Q: What does HSE06 give for BeAl2O4 (P-3m1)?
A: The V/N is 8.2 A^3/atom.
Experimentally, BeAl2O4 (Pnma) has a volume of 8.14 Å³/atom (diffraction).

Task: estimate the r2SCAN result for B2Co3Y (No. 191) (spin polarisation off).
Answer: V/N 10.7 A^3/atom
When B2Co3Y (P6/mmm) is measured, the volume is 11.18 Å³/atom (diffraction).

Task: estimate the r2SCANh result for CaN2Sn (No. 166).
Answer: V/N 12.9 A^3/atom

Task: estimate the r2SCAN+rVV10 result for K2TeI6 (Fm-3m).
Answer: V/N 42.7 A^3/atom

Task: estimate the PBE result for AlAs2B (No. 115).
Answer: V/N 18.5 A^3/atom

Q: What does r2SCAN+U+rVV10 give for γ-Fe2O6W?
A: The V/N is 10.5 A^3/atom.
When it is measured, the volume is 10.59 Å³/atom (diffraction).

Q: What does PBEsol give for 2H-carborundum (+3% isotropic strain within the (10-10) plane)?
A: The V/N is 10.9 A^3/atom.
As measured, unstrained SiC (P63mc) has a volume of 10.34 Å³/atom (diffraction).

Q: What does PBEsol give for AuCdSb (No. 216)?
A: The V/N is 23.4 A^3/atom.

Task: estimate the r2SCAN+rVV10 result for artroeite (AlF3H2O2Pb).
Answer: V/N 10.8 A^3/atom
When AlF3H2O2Pb (P-1) is measured, the volume is 11.03 Å³/atom (diffraction).

Q: What does PET-OMat-S (machine-learned potential) give for antifluorite Mg2Sn (Fm-3m) (+1% biaxial strain in the (001) plane)?
A: The V/N is 26.6 A^3/atom.
When unstrained Mg2Sn (Fm-3m) is measured, the volume is 25.73 Å³/atom (diffraction).

Q: What does rigid-ion Morse (force field) give for wurtzite magnesia (No. 186)?
A: The V/N is 12.1 A^3/atom.
Experiment gives MgO (Fm-3m) a volume of 9.34 Å³/atom (296 K, diffraction).

Q: What does r2SCAN give for Br6RaTh (No. 15)?
A: The V/N is 40.0 A^3/atom.

Q: What does PBEsol give for As4Sr3 (No. 43)?
A: The V/N is 27.8 A^3/atom.
In experiments on As4Sr3 (Fdd2), the volume is 28.30 Å³/atom (diffraction).

Task: estimate the r2SCAN+rVV10 result for alpha-NiS (P63/mmc).
Answer: V/N 13.9 A^3/atom
Experiment gives it a volume of 13.60 Å³/atom (diffraction).

Q: What does PBE give for Mo2NbW (No. 225)?
A: The V/N is 16.3 A^3/atom.

Q: What does r2SCAN give for Co2GdP2 (No. 139)?
A: The V/N is 14.0 A^3/atom.

Task: estimate the r2SCAN+rVV10 result for BiCaI (No. 129).
Answer: V/N 32.2 A^3/atom

Q: What does PBEsol give for ordered Hf0.75Ti0.25N (No. 187)?
A: The V/N is 10.9 A^3/atom.

Q: What does PBEsol give for Pd2Si2Y (No. 139)?
A: The V/N is 16.6 A^3/atom.

Task: estimate the r2SCAN result for ordered Ge0.5Si0.5H (No. 156).
Answer: V/N 17.9 A^3/atom

Task: estimate the r2SCAN result for BiO2Rb (No. 166).
Answer: V/N 18.7 A^3/atom

Q: What does r2SCAN give for BiScS3 (R3c)?
A: The V/N is 24.0 A^3/atom.

Q: What does PBEsol give for AcLa3Sb2 (No. 115)?
A: The V/N is 32.9 A^3/atom.

Q: What does r2SCAN+rVV10 give for NaLi3I4 (Pca21)?
A: The V/N is 34.3 A^3/atom.